Simulation summary

At the DFT-r2SCAN level, the 119Sn Mössbauer spectrum of Y3Cu4Sn2Si2 in Immm, #71 shows a Sn Mössbauer shift δ (w.r.t. CaSnO3 or SnO2) of 1.63 mm/s, a nuclear quadrupole splitting of Sn of -0.95 mm/s, a Vzz at the Sn nucleus of 10.9 ×10²¹ V/m² and a (Vxx − Vyy)/Vzz at the Sn site of 0.59. According to DFT-HSE06, C10H11ClO2 in P-1, #2 has a calculated Eg (direct) of 4.06 eV and a calculated Eg (with SOC) of 4.05 eV. At the DFT-r2SCAN level, Na2BaCuV2O8 in C2/c shows an enthalpy of formation of -2.43 eV atom⁻¹. According to HSE06 + spin-orbit coupling, holes in RbBF4 in Pnma (remark: The holes are so heavy that they may hop rather than move in bands, which the calculation assumes) has a peak relaxation-time-normalized power factor at 300 K of 3.5 ×10¹⁰ W/(m K² s), a peak relaxation-time-normalized power factor at 600 K of 3.7 ×10¹⁰ W/(m K² s) and a peak relaxation-time-normalized power factor at 900 K of 3.3 ×10¹⁰ W/(m K² s). At the DFT-r2SCAN level, V2MnCoIr2Al2 in P-4m2, #115 shows a density of 10.3 g/cm³. According to DFT-r2SCAN, Ti4ZnBi in Cmmm has a DOS at the Fermi level (SOC included) of 0.50 per eV per atom. At the r²SCAN+rVV10 level, hexagonal AuSn (0001) on a cubic ZrO2 (111) substrate shows a minimum interfacial distance of 2.20 Å. According to r²SCAN+rVV10, Al2SnAs2 in R-3m, #166 has an enthalpy of formation of -0.14 eV atom⁻¹. At the r²SCAN+rVV10 level, tetragonal CuGaTe2 (110) on a cubic NbFeSb (110) substrate shows a separation work of 2.21 J m⁻², a minimum interfacial distance of 2.52 Å and an interface dipole of -0.0207 eV. At the DFT-r2SCAN level, the Ni2Pd5 (101) surface in I4/mmm, #139 (terminated by a half-occupied layer of Pd over Pd and Ni) shows a local moment on the palladium atoms nearest the surface of 0.36 μB and a local moment on the nickel atoms nearest the surface of 1.10 μB. At the DFT-r2SCAN level, YMg5Pt2 in Immm shows a single-crystal elastic constant C11 of 86.8 GPa, a single-crystal elastic constant C12 of 49.4 GPa, a single-crystal elastic constant C13 of 67.9 GPa, a single-crystal elastic constant C22 of 125 GPa, a single-crystal elastic constant C23 of 39.6 GPa and a single-crystal elastic constant C33 of 114 GPa. At the PET-OMAD-S (machine-learned potential) level, Cd2Zn2Se3Te in Pm, #6 (+4.5% [001]/[010] shear strain) shows an energy difference ΔE with respect to the unstrained lattice of 2.852 meV/atom and a τ_shear of 0.775 GPa. At the DFT-HSE06 level, Ir3Zn in I4/mmm, #139 shows a lowest Γ-point phonon frequency excluding acoustic modes (imaginary reported as negative) of 141.8 1/cm. According to DFT-r2SCAN, ZrNi3P2 in C2/m, #12 has a magnetic moment per atom of 0.00 μB per atom. According to Meep, on r²SCAN with the gap of VASP's r²SCAN, Cs4MgZn5Te8 in I222 (gap: own, wavelength: 248, period: 100, width: 30, height: 150) has an extinction ratio of the wire grid at 248 nm of 39.2 dB and a transmission of the wire grid at 248 nm of 43 %. According to PET-OMat-S+D3(BJ) (machine-learned potential), Sc2BiSbTe6 in Cm, #8 has an atomic volume of 30.3 Å3/atom. According to DFT-r2SCAN, Ir3Se8 in R-3 has an atomic volume of 19.8 Å3/atom. According to DFT-r2SCAN, LaScNi2Ga2 in P-3m1 (remark: metallic, and in good metals electrons carry most of the heat) has a carrier thermal conductivity at 300 K according to the Wiedemann–Franz law of 9.6 W/(m·K), a bulk/shear modulus ratio of 5.21, a longitudinal elastic wave velocity (vl) of 4.20 km s⁻¹, a vt of 1.64 km s⁻¹, an average sound speed v_avg of 1.86 km s⁻¹, a Debye temperature of 210 K and a minimum lattice thermal conductivity of 0.60 W/(m·K). At the r²SCAN+rVV10 level, CsCdBi in P4/nmm, #129 shows an average net Bader charge per Cs atom of 0.66 e, an average net Bader charge per Cd atom of 0.23 e and an average net Bader charge per Bi atom of -0.90 e. At the r²SCAN+rVV10 level, NaLiCaI4 in Imma shows a ⟨V_Bader⟩(Na) of 9.8 Å^3, a ⟨V_Bader⟩(Li) of 4.3 Å^3, a ⟨V_Bader⟩(Ca) of 14.6 Å^3 and a ⟨V_Bader⟩(I) of 55.6 Å^3. According to DFT-HSE06, ordered Sc0.4Ga0.6N in Imm2, #44 has a calculated energy gap of 3.66 eV. According to r²SCAN+rVV10 with HSE06 band edges, Tl_Rb in Rb3Tl2I5 in C2/m, #12 (4i site, fractional coordinates 0.2, 0, 0.8, growth regime where this defect forms most readily) (remark: further charges may be stable) has a formation energy in the 0 charge state with the Fermi level at the valence band maximum of 0.00 eV. At the PET-OMat-S (machine-learned potential) level, ZrGa2 in P6/mmm, #191 shows an atomic volume of 18.1 Å3/atom. Experiment gives ZrGa2 (Cmmm) a volume of 17.69 Å³/atom (diffraction). At the DFT-r2SCAN level, Cu2Au6Ge in C2/m, #12 shows an electron occupation of the 3d subshell per copper atom of 9.8, a band center ε_3d − EF of occupied Cu states of -2.47 eV, an electron occupation of the 5d subshell per gold atom of 9.7, a band center ε_5d − EF of occupied Au states of -4.72 eV, an electron occupation of the 4s subshell per germanium atom of 1.7 and a band center ε_4s − EF of occupied Ge states of -8.47 eV.